Simulation summary

r2SCAN+rVV10 gives barium diselenite in C2/c an effective electron mass at 3° to the a* axis of 0.64 m0, an electron effective mass along the b axis of 1.2 m0 and a me* (3° from [001]) of 7.6 m0.
r2SCAN+rVV10 predicts that Y₃C₂ in P3̄m1 has a ΔHf of -0.43 eV/atom.
DFT-r2SCAN predicts that Heusler SnVFe₂ has a zero-point lattice expansion ΔV/V of 0.53 % of volume, a 300 K volume of 13.93 A^3/atom, a density at 300 K of 8.38 g/cm^3, a bulk modulus without zero-point or thermal effects of 148 GPa, a bulk modulus of elasticity at 0 K of 145 GPa and a bulk modulus of elasticity at 300 K of 140 GPa. In experiments on it, the volume is 13.23 Å³/atom (diffraction).
DFT-r2SCAN predicts that glassy Zr-La-Ta-Y-O (cation ratio Zr:La:Ta:Y = 62:20:9:9) (remark: a learned potential made the glass) has a static dielectric constant ε0 of 23.9.
SevenNet-l3i5+D3(BJ) (machine-learned potential) gives PN2F5 in P1 (at 3 GPa) (remark: doubtful: it relaxed to a cell whose proportions differ from the given one's by over 8%) a wavenumber of the lowest-lying optical phonon at the Brillouin zone centre (negative if imaginary) of 50.78 cm⁻¹.
r2SCAN+rVV10 gives the Ta₂O₅(110) (B-type pentoxide structure)–Re(0001) interface an interfacial distance of 1.94 Å.
r2SCAN+rVV10 gives PdHg₂Rb₂Cl₈ in C2/m a pressure coefficient of the highest-frequency mode of 0.0 cm-1/GPa, a Grüneisen parameter of the highest-frequency mode of 0.00, a smallest Gruneisen parameter of phonon modes at 50 cm-1 and above of -0.13 and a bulk modulus (K) of 18 GPa.
DFT-r2SCAN gives ordered MnGa₀.₂₅Al₀.₇₅ in Pmmm a volume of 13.9 A^3/atom.
DFT-r2SCAN gives ReTiSr₂O₆ in Fm3̄m a ρ_calc of 6.86 g/cm^3, a formation energy with respect to competing phases of 18 meV/atom and a cohesive energy per atom of 6.18 eV/atom.
HSE06 with spin–orbit coupling gives electron carriers in Au₂Ba₅O₈ in I4/mmm a maximum PF/τ at 300 K of 3.3 ×10¹⁰ W/(m K² s), a maximum PF/τ at 600 K of 9.4 ×10¹⁰ W/(m K² s) and a maximum PF/τ at 900 K of 16 ×10¹⁰ W/(m K² s).
DFT-PBEsol gives In on the Tl site (InTl) (next to 3 F and 3 O) in Tl₃TeO₃F₃ in R3 (1 in 9) a calculated largest gap near EF of 0.891 eV and a calculated occupied-unoccupied gap of 0.891 eV.
DFT-PBEsol gives Ga₂Ni₃Mn in P3̄m1 (spins up-up-down) a density of states within about 0.4 eV of the Fermi energy of 0.628 states/eV per atom, a spin polarization near EF of -9.82 % and a maximum site-projected spin moment of 3.285 Bohr magnetons.
r2SCAN and r2SCAN+rVV10 gives In4AsP3 in P-43m a static k value of 13.1.
DFT-HSE06 predicts that the (11-20) surface of CdIn4As4S in R3m (ending in CdIn4As4S over CdIn4As4S, from the bulk band edges) has a surface IP of 5.18 eV.
r2SCAN+rVV10 predicts that Ge₂Sb₂Te₅(0001) deposited on YVO₄(100) has a W_sep of 0.31 J m⁻², a minimum distance across the interface d_min of 3.13 Å and a dipole-induced potential shift at the interface of -0.22 eV.
r2SCAN+rVV10 predicts that MnGdTlS₃ in Cmcm has an electron effective mass of 3.70 m0.
DFT-HSE06 predicts that ordered Sr₃.₅Ca₀.₅CoFe₃O₁₂ in Amm2 has a magnitude of the largest Fe magnetic moment within atomic spheres of 3.52 Bohr magnetons, a magnitude of the largest Co magnetic moment within atomic spheres of 2.76 Bohr magnetons and a magnitude of the largest O magnetic moment within atomic spheres of 0.21 Bohr magnetons.
r2SCAN+rVV10 predicts that a (110)-oriented surface of AgBSe₂ in I4̄2d has a CBM depth below vacuum (semi-local functional) of 3.34 eV and a surface ionization potential (semilocal DFT) of 5.39 eV.
DFT-PBEsol predicts that NiTa₇ in Im3̄m (+1.5% biaxial strain in the (110) plane) has a calculated band gap of 0.00 eV.
DFT-r2SCAN predicts that TiSb2 in I4/mcm has a vibrational contribution to the free energy at 50 K of 28 meV/atom, a vibrational contribution to the free energy at 100 K of 24 meV/atom, a vibrational contribution to the free energy at 200 K of 3 meV/atom, a vibrational contribution to the free energy at 298 K of -29 meV/atom, a vibrational contribution to the free energy at 600 K of -169 meV/atom and a vibrational contribution to the free energy at 1000 K of -415 meV/atom.
r2SCAN+U+rVV10 gives C₄H₆Mn₂O₆ in P2₁/c a modulus of elasticity in shear of 18.7 GPa, a modulus of elasticity in tension of 48.8 GPa, a Poisson's ratio of 0.30, a ρ_calc of 2.53 g/cm^3, an incompressibility K of 39.8 GPa and a universal anisotropic index of 1.5.
DFT-PBEsol predicts that the (11-20) surface of FrScSe2 in P63/mmc (6.0 Å film) has a surface energy per unit area of 0.45 J m⁻².
DFT-PBEsol predicts that Sb on the Ge site (SbGe) (next to 6 Hf and 3 Pd) in PdHfGe in P31m (1 in 9) has a ΔE_sub of 0.81 eV.
DFT-PBEsol predicts that a neutral Nb-on-Mg antisite (NbMg) in Ir₃Nb₂Mg in P4/mmm (24-atom cell) has a density of states within about 0.4 eV of the Fermi energy of 0.697 states/eV per atom.
DFT-r2SCAN predicts that B8 aluminum arsenide (-2% uniaxial strain along [0001]) has a volume of 17.9 A^3/atom. As measured, unstrained AlAs (F-43m) has a volume of 22.67 Å³/atom (diffraction).
DFT (LDA) predicts that AlFe₂B₂ in P4/mbm has a density of states within about 0.4 eV of the Fermi energy of 0.530 states/eV per atom, a spin polarization near EF of -20.42 % and a maximum site-projected spin moment of 1.247 Bohr magnetons. Experiment gives AlFe2B2 (Cmmm) an ordered moment of 1.22 μB (for Fe, 5 K, SQUID saturation magnetization per Fe atom).
DFT-r2SCAN predicts that ZnAgMg in Imma has an Ag 4d projected DOS at the Fermi level (states/eV per Ag atom) of 0.028 and a Zn 3d projected DOS at the Fermi level (states/eV per Zn atom) of 0.004.
DFT-r2SCAN gives Co₄ScSi₂ in P4₂/mnm a Sc 3d projected DOS at the Fermi level (states/eV per Sc atom) of 0.55, a Co 3d projected DOS at the Fermi level (states/eV per Co atom) of 0.82 and a Si 3p projected DOS at the Fermi level (states/eV per Si atom) of 0.26.
DFT-r2SCAN gives Ca2PdZn in P21/m a real dielectric function ε1(633 nm) of -8.8 and an absorptive part ε2 of the complex permittivity for 633 nm light of 13.
r2SCAN0 gives Ti₂CS MAX phase an a of 3.179 Å and a length of lattice vector c of 11.154 Å. In experiments on it, a = 3.209, c = 11.21 Å (Ti4C2S2 type, 298 K).
DFT-r2SCAN predicts that potassium tantalum fluoride in Pnma has a volume of 16.1 A^3/atom. Measurements on K2TaF7 (P21/c) find a volume of 15.84 Å³/atom (diffraction).
DFT-r2SCAN predicts that Cu₂Si in Cm has a g(EF) of 0.25 per eV per atom.